Computed values

Compound & Space group & Case & experimental value & Functional & Remark & Result \\
\hline
Ba2GaGeN & P2_1/m & vanadium atom occupying a Ga lattice site, growth conditions giving the lowest defect formation energy & - & r²SCAN+rVV10 with HSE06 band edges & further charges may be stable & defect formation energy at mid-gap 3.17 eV \\
H2S (hydrogen sulphide) & I4_1/acd & - & H2S (P42): volume 15.50 Å³/atom (diffraction) & r²SCAN+rVV10 & - & volume per atom 16 Å³ per atom \\
Nb5Ru6Ga & C2/m & - & - & r²SCAN & - & imaginary part of the interband dielectric function at 0.5 eV 60; imaginary part of the interband dielectric function at 0.75 eV 34; imaginary part of the interband dielectric function at 1 eV 34; imaginary part of the interband dielectric function at 1.25 eV 36; imaginary part of the interband dielectric function at 1.5 eV 34; imaginary part of the interband dielectric function at 2 eV 32 \\
CeSbN & P4/nmm & - & - & r²SCAN & - & Drude plasma energy ħΩ_p 2.88 eV; root-mean-square Fermi velocity 3.86 ×10⁵ m/s; ρλ 26.2 ×10⁻¹⁶ Ω m²; minimum plasma frequency 0.31 eV; ωp,max 3.52 eV; resistivity–mean free path product along the best axis 17.6 ×10⁻¹⁶ Ω m² \\
Bi2MoO6 & P4_2/mnm & - & - & r²SCAN & - & absolute value of eQV_zz/h at the molybdenum nucleus 4.59 MHz; Mo NQR frequency ν_NQR (highest line) 1.25 MHz \\
ReSTe & I-4m2 & Ce atom occupying a Re lattice site, site fraction 1/8 & - & PET-OMat-S (machine-learned potential) & - & energy of substitution -1.3 eV \\
Mo2Al & I4/mcm & - & - & rev-vdW-DF2 & - & DOS near EF (about ±0.2 eV) 0.771 states/eV per atom \\
AgSbTe2 & P4/mmm & - & - & r²SCAN+rVV10 & - & bare Drude plasma energy 4.54 eV; lowest bare plasma energy over all polarisations 3.83 eV; quasi-static Q_LSPR (−ε1/ε2) at 633 nm 2.2; solar absorptance αs (opaque) 22 %; daylight transmittance of a 10 nm film 38 %; mean imaginary part of the interband dielectric function from 800 to 2500 nm 78 \\
LaTiC & Pmmn & on the lattice of LaScC & - & r²SCAN & - & DOS near EF (about ±0.2 eV) 1.000 states/eV per atom; mean ρ0 × λ over crystal directions 17.61 10⁻¹⁶ Ω m² \\
chalcopyrite AGSe & - & H interstitial defect, growth conditions giving the lowest defect formation energy & - & r²SCAN with HSE06 band edges & - & defect formation energy at mid-gap 1.46 eV \\
C12H13N3O & P-1 & - & - & r²SCAN+rVV10 & - & elastic modulus c11 19.2 GPa; elastic modulus c12 10.4 GPa; elastic modulus c13 10.1 GPa; elastic modulus c22 17.0 GPa; elastic modulus c23 4.3 GPa; elastic modulus c33 31.4 GPa \\
AgCuCdSiTe4 & I-4 & (100) surface & - & r²SCAN & - & surface formation energy 0.4 J/m2 \\
Zr2Au2In & P4/mbm & - & - & r²SCAN & - & Zr 4d contribution to N(EF) in states per eV per Zr atom 0.92; Au 5d contribution to N(EF) in states per eV per Au atom 0.092; In 5s contribution to N(EF) in states per eV per In atom 0.036; In 5p contribution to N(EF) in states per eV per In atom 0.14 \\
La2MgNiO6 & R-3 & Ni vacancy, growth conditions giving the lowest defect formation energy & - & r²SCAN with HSE06 band edges & further charges may be stable & defect formation energy at the valence band maximum (q = +2) 4.98 eV; defect formation energy at the valence band maximum (q = +1) 5.81 eV; defect formation energy at the valence band maximum (q = 0) 6.68 eV; defect formation energy at the valence band maximum (q = -1) 8.10 eV; defect formation energy at the valence band maximum (q = -2) 9.41 eV; defect formation energy at the valence band maximum (q = -3) 10.82 eV \\
Ba6Pd2O & P2_1/c & - & - & r²SCAN & - & principal component of the electric field gradient at the oxygen site -1.27 ×10²¹ V/m²; oxygen electric field gradient (EFG) asymmetry parameter 0.56; absolute value of eQV_zz/h at the oxygen nucleus 0.788 MHz; O NQR frequency ν_NQR (highest line) 0.224 MHz \\
MgPtGa2 & Cmcm & - & - & r²SCAN & - & Drude plasma energy ħΩ_p 6.27 eV; root-mean-square Fermi velocity 8.85 ×10⁵ m/s; ρλ 11.8 ×10⁻¹⁶ Ω m²; minimum plasma frequency 4.61 eV; ωp,max 7.17 eV; resistivity–mean free path product along the best axis 9.52 ×10⁻¹⁶ Ω m² \\
β-beryllia & - & Li interstitial defect & - & r²SCAN with HSE06 band edges & - & number of singly occupied orbitals in the +1 charge state 0.00; number of singly occupied orbitals in the 0 charge state 1 \\
NbP2 (niobium diphosphide) & C2/m & electron transport & - & r²SCAN + SOC & The undoped crystal's own electrons and holes change the coefficient by 10 μV/K or more up to 10²⁰ per cm³ at 300 K, up to 10²⁰ at 600 K and up to 10²⁰ at 900 K, and the second set's often at heavier doping and lower temperature too. Those values, of which some even have their sign reversed, hang on the overlap, and on giving electrons and holes the same relaxation time. r2SCAN can close a real gap. HSE06 gives these bands no gap & Seebeck coefficient at 600 K and a carrier concentration of 1e+18 cm⁻³ 14 uV/K; Seebeck coefficient at 600 K and a carrier concentration of 1e+19 cm⁻³ 11 uV/K; Seebeck coefficient at 600 K and a carrier concentration of 1e+20 cm⁻³ -20 uV/K; Seebeck coefficient at 600 K and a carrier concentration of 1e+21 cm⁻³ -54 uV/K \\
TiTe2 (titanium ditelluride) & P6_3mc & - & - & r²SCAN+rVV10 & - & resistivity × MFP, worst axis 311 ×10⁻¹⁶ Ω m² \\
AgPtIrO6 & P-31c & - & - & r²SCAN & - & elastic modulus c11 246 GPa; elastic modulus c12 126 GPa; elastic modulus c13 61.3 GPa; elastic modulus c33 90.9 GPa; elastic modulus c44 20.6 GPa; elastic modulus c15 -12.1 GPa \\
GdMgAg & P-62m & - & - & r²SCAN & - & magnetic moment per atom 0.0 μ_B/atom \\
Cr2NiIr & P4/mmm & - & - & r²SCAN & - & position of the reflectivity dip 700 nm; reflectivity at the bottom of the spectral dip 55 % \\
glassy LaAlOxNy (La:Al = 90:10, O:N = 80:20) & - & - & - & r²SCAN+rVV10 & a learned potential made the glass & mass density 6.003 g cm⁻³; modulus of elasticity 75.098 GPa; mean cationic coordination number ⟨CN⟩ 5.740; mean bond distance 2.419 Å; formation energy -3.121 eV atom⁻¹ \\
HfNbC2 & P4/mmm & - & - & r²SCAN & - & absolute value of eQV_zz/h at the niobium nucleus 24.2 MHz; Nb NQR frequency ν_NQR (highest line) 4.03 MHz \\